orthorhombic CrPdAs [Pnma, #62], (010) slab, thickness t = 5.7 Å / HSE06 (remark: doubtful: it includes the strain energy of another functional's geometry) / E_surf 1.17 J m⁻²
tetragonal Tl₄CdV₅O₁₅Cl [P4, #75] / r²SCAN / cell volume per atom 17.6 Å³ per atom; vs measured: volume 17.40 Å³/atom (diffraction)
tetragonal ordered BeSn₀.₅Ge₀.₅As₂ [I4̄, #82] / Boltzmann equation in r2SCAN / Wigner coherence term as a fraction of the total lattice thermal conductivity at 300 K (r2SCAN, Boltzmann transport) 0.21 % / lattice thermal conductivity anisotropy κ_max/κ_min at 300 K (r2SCAN) 1.19 / lowest directional κL at 300 K (r2SCAN) 26.8 W m-1 K-1 / r2SCAN average phonon linewidth-to-frequency ratio at 300 K 0.3 % / Tr(κL)/3 at 300 K from DFT (r2SCAN) and the Boltzmann transport equation 30.24 W m-1 K-1
tetragonal Y₂MgAu₃Al₄ [P4̄m2, #115] / r²SCAN / mean Y Bader volume 16.8 Å^3 / mean Mg Bader volume 6.3 Å^3 / mean Au Bader volume 35.8 Å^3 / mean Al Bader volume 12.7 Å^3
monoclinic K(NH₃)₂S [C2/c, #15] / r2SCAN+rVV10 / bare Drude plasma energy 2.71 eV / smallest eigenvalue of the unscreened plasma frequency tensor 0.02 eV / lowest plasmon frequency 2.30 eV / interband threshold energy Eib 2.70 eV / width of the transparent window on the high-energy side of the plasmon 0.40 eV / solar absorptance of an opaque sample 72 %
tetragonal CaCu₄Au₈ [I4/mmm, #139] / r²SCAN / Re εr at 633 nm wavelength -12 / imaginary permittivity ε″ at 633 nm 9.5
monoclinic MoSSe [Cm, #8], under biaxial strain of +1.5% in the (100) plane / rVV10 / cell volume per atom 20.3 Å³ per atom
TiO₂(B) [C2/m, #12] / r²SCAN / Debye temperature (elastic) 627.6 K; vs measured: TiO2 (tetragonal): Debye temperature 758 K (4 K)
monoclinic Cs₃AcU₂Te₆ [C2/m, #12] / r2SCAN+rVV10 shifted to the HSE06 gap / refractive index extrapolated to infinite wavelength 2.42 / optical dielectric constant 5.86 / index of refraction at 589 nm 2.25 / long-wavelength birefringence 0.196 / optical anisotropy Δn (589 nm) 0.112 / direct absorption onset at α = 1 μm⁻¹ 1.35 eV
cubic Ag₃AsS₄ [P4̄3n, #218] / r2SCAN + spin-orbit coupling (remark: The undoped crystal's own electrons and holes change the coefficient by 10 μV/K or more up to 10¹⁸ per cm³ at 600 K and up to 10¹⁹ at 900 K, and the second set's often at heavier doping and lower temperature too. Those values, of which some even have their sign reversed, hang on the gap, and on giving electrons and holes the same relaxation time. r2SCAN usually makes a gap too narrow. HSE06 gives these bands a gap of 1.38 eV) / S_undoped(600 K) with DOS scattering -546 uV/K / S_undoped(900 K) with DOS scattering -354 uV/K
rhombohedral Sc₃W₈N₁₆ [R3̄m, #166] / r²SCAN / shear modulus of elasticity 197 GPa / E 489 GPa
trigonal ThTe₂ [P3̄m1, #164] / r2SCAN+rVV10 / cell volume per atom 40.0 Å³ per atom